According to DFT (r2SCAN), BaYTe2 [R-3m] has a phonon-limited basal-plane resistivity at room temperature of 28.07 μΩ·cm, a phonon contribution to the c-axis resistivity at room temperature of 32.75 μΩ·cm, a λ of 0.295 and a 300 K electron mean free path of 7.951 nm.

According to r2SCAN+rVV10 with HSE06 band edges, Cmcm BaPd (111) on Pbcn MgNb2O6 (100) (remark: this method failed a lab check: a barrier's change between two metals on one substrate) has an n-SBH of 0.45 eV and a p-SBH of 4.73 eV.

According to hybrid DFT (HSE06), Sr3Al2O6 [R-3c] has a calculated min. direct gap of 5.04 eV. In experiments on Sr3Al2O6 (Pa-3), the band gap is 6.3 eV.

At the r2SCAN+rVV10 level, Mg3As2 [I4_1/acd] shows a volumetric mass density of 3.15 g cm⁻³, an energy above the convex hull of competing phases of 16 meV/atom and an atomization energy per atom of 3.08 eV atom⁻¹. Measurements on Mg3As2 (phase not stated) find a density of 3.148 g/cm³ (298 K).

At the HISS level, HfTi2ZrN4 [P3m1] (constrained to the HfTi2MoN4 lattice) shows a mean density of states in a window of roughly ±0.2 eV centred on E_F of 0.258 states/eV per atom.

According to r2SCAN+U, NiScAlO4 [Imma] has a NN Al–O separation of 1.80 Å, a NN Ni–O separation of 2.08 Å and a NN Sc–O separation of 2.09 Å.

According to hybrid DFT (HSE06), Mg2Cd3Se5 [Cmc21] has a calculated band gap of 2.41 eV.

At the r2SCAN+rVV10 level, CsBaMnS4 [P2_1/m] shows a saturation magnetic polarisation J_s of 0.12 T.

At the QSGW with the vertex level, YPS4 [P-1] shows a quasiparticle band gap from QSGW including vertex corrections of 3.74 eV and a minimum direct band gap from QSGW with vertex corrections of 3.83 eV.

According to r2SCAN+rVV10, Sr3La2PuTe6 [C2/m] has a mean Bader atomic volume of strontium of 20.3 Å^3, a mean Bader atomic volume of lanthanum of 24.9 Å^3, a mean Bader atomic volume of plutonium of 25.2 Å^3 and a mean Bader atomic volume of tellurium of 47.0 Å^3.

According to DFT (r2SCAN), La12MgCu5 [Immm] has a mean Bader effective charge Q_B of La of 0.68 e, a mean Bader effective charge Q_B of Mg of -1.02 e and a mean Bader effective charge Q_B of Cu of -1.43 e.

According to DFT (r2SCAN), Ta4Ir5Zn [P4/mmm] (remark: metallic, and in good metals electrons carry most of the heat) has a B/G ratio of 2.67, a longitudinal sound velocity v_L of 4.65 km/s, a transverse acoustic velocity of 2.33 km/s, a Debye-averaged speed of sound of 2.61 km/s, a Debye temperature θ_D of 312 K and an amorphous limit of the lattice thermal conductivity of 0.84 W/mK.

At the DFT (r2SCAN) level, FePd3 [I4/mmm] shows a Fe magnetic moment of 3.56 Bohr magnetons. Measurements on FePd3 (Cu3Au type, Pm-3m) find an ordered moment of 2.7 μB (for Fe).

At the DFT (r2SCAN) level, a Cl-for-O substitution neighboring a Cl-for-O substitution in Cu2O [Pn-3m] (remark: the host may rearrange around Cl_O(-1)) shows an E_b (Cl(O)⁻¹ + Cl(O)⁺¹ → (Cl(O)-Cl(O))⁰, isolated defects minus complex) of 1.66 eV, an E_b (Cl(O)⁻¹ + Cl(O)⁰ → (Cl(O)-Cl(O))⁻¹, isolated defects minus complex) of 1.09 eV and an E_b (Cl(O)⁻¹ + Cl(O)⁻¹ → (Cl(O)-Cl(O))⁻², isolated defects minus complex) of 0.45 eV.

At the HSE06+SOC level, mobile holes (h⁺) in Nb2NiSe2S4 [C2/m] shows a maximum S²σ/τ at room temperature of 0.10 ×10¹⁰ W/(m K² s).

According to DFT (r2SCAN), LiTiIrSi [F-43m] has an energy above the convex hull of 0.0 meV/atom, an atomization energy per atom of 5.43 eV atom⁻¹, a volumetric mass density of 8.65 g cm⁻³ and a heat of formation with spin-orbit effects included of -0.912 eV atom⁻¹.

According to DFT (r2SCAN), Bi2Ta3S6 [P6_3/mcm] has an elastic constant C11 of 159 GPa, an elastic constant C12 of 51.8 GPa, an elastic constant C13 of 26.8 GPa, an elastic constant C33 of 157 GPa and an elastic constant C44 of 8.5 GPa.

According to DFT (r2SCAN), MnNiPd2 [P4/mmm] has an elastic constant C11 of 228 GPa, an elastic constant C12 of 126 GPa, an elastic constant C13 of 143 GPa, an elastic constant C33 of 221 GPa, an elastic constant C44 of 106 GPa and an elastic constant C66 of 99.2 GPa.

At the DFT (r2SCAN) level, Li6ZnO4 [P4_2/nmc] shows a static ε_r of 8.3.

According to DFT (r2SCAN), a Li-for-Zn substitution in Ir3CuZn4 [I4/mmm] (dopant: Li, 6.25%) has a cell length a of 4.217 Å, a lattice parameter c of 11.91 Å, an average bond length at the dopant site (8 nearest neighbors) of 2.565 Å and a ΔV/V (per-atom volumes) of -0.566 %.

According to r2SCAN+U, perovskite HoCrO3 (for T = 300 K) has a lattice thermal conductivity along the a axis within a single 100 nm grain of 5.3 W/mK, a grain-interior phonon thermal conductivity parallel to b at 100 nm grain size of 5.0 W/mK and a lattice thermal conductivity along the c axis within a single 100 nm grain of 4.9 W/mK.

At the hybrid DFT (HSE06) level, BaHfN2 [P4/nmm] shows a calculated min. direct gap of 2.27 eV and a calculated electronic band gap E_g with SOC included of 2.16 eV. Measurements on it find a smallest direct gap of 2.18 eV (298 K, diffuse reflectance) and a band gap of 2.17 eV (polycrystal, optical absorption edge).

According to DFT (r2SCAN), Ba2PtGe [Amm2] has a wavelength of the reflectance dip of 630 nm and a dip reflectance of 34 %.

At the DFT (r2SCAN) level, GaAl7O12 [R-3] shows an rms atomic displacement of gallium per Cartesian direction at 298 K of 0.053 Å, an rms atomic displacement of aluminum per Cartesian direction at 298 K of 0.054 Å and an rms atomic displacement of oxygen per Cartesian direction at 298 K of 0.058 Å.